First-principles data

Rb2MgSnTe4 (rubidium magnesium tin telluride) (I-42m) by HSE06 -> calculated band gap 1.76 eV
RbCoNbSe3 (rubidium cobalt niobium selenide) (P21/m) by HSE06 -> calculated band gap 1.05 eV
W2Sn3S2Se8 (P3m1) by LDA -> calculated band gap 0.00 eV
BaLa4Ti4O15 (barium lanthanum titanium oxide) (P3c1) by HSE06 -> calculated band gap 4.63 eV [experiment: BaLa4Ti4O15 (P-3c1): band gap = 3.85 eV (powder, diffuse reflectance onset)]